With PBEsol, we obtain for Y2CoCu [P4/mmm] (remark: not the ground state) an atomic volume of 19.0 Å³ per atom.
Calculations on monoclinic HfZrSe2Te2 [Cm] (-3% isotropic strain within the (100) plane) with r2SCAN+D3(BJ) yield an atomic volume of 26.9 Å³ per atom.
Calculations on monoclinic La4BBrCl4 [C2/m] with r2SCAN+rVV10 yield an atomic volume of 30.0 Å³ per atom.
With r2SCAN+U, we obtain for triclinic Li5Ni2(PO4)3 [P-1] an atomic volume of 10.4 Å³ per atom.
Calculations on monoclinic Sn3Si6C [Cm] with PET-MAD-S 1.6 (machine-learned potential) yield an atomic volume of 21.9 Å³ per atom.
Calculations on tetragonal Ta6PdRhPt4 [I4/mmm] with PET-MAD-S 1.6 (machine-learned potential) yield an atomic volume of 16.0 Å³ per atom.
Calculations on hexagonal Y2RuGa3 [P63/mmc] with r2SCAN yield an atomic volume of 18.6 Å³ per atom.
Calculations on tetragonal TiPd2 [I4/mmm] (uniaxial strain ε = -2% along [001]) with TPSS yield an atomic volume of 15.1 Å³ per atom.
Calculations on ScNi2 [Fd-3m] with rev-vdW-DF2 yield an atomic volume of 13.5 Å³ per atom. As measured, it has a volume of 13.72 Å³/atom (diffraction).
With r2SCAN, we obtain for tetragonal Sn7SiO4 [P-4] an atomic volume of 26.6 Å³ per atom.
Calculations on monoclinic MoP2 [C2/m] (+1.5% isotropic strain within the (001) plane) with PBEsol yield an atomic volume of 14.6 Å³ per atom.
With r2SCAN+rVV10, we obtain for C8H8O2Se [P-1] an atomic volume of 9.6 Å³ per atom.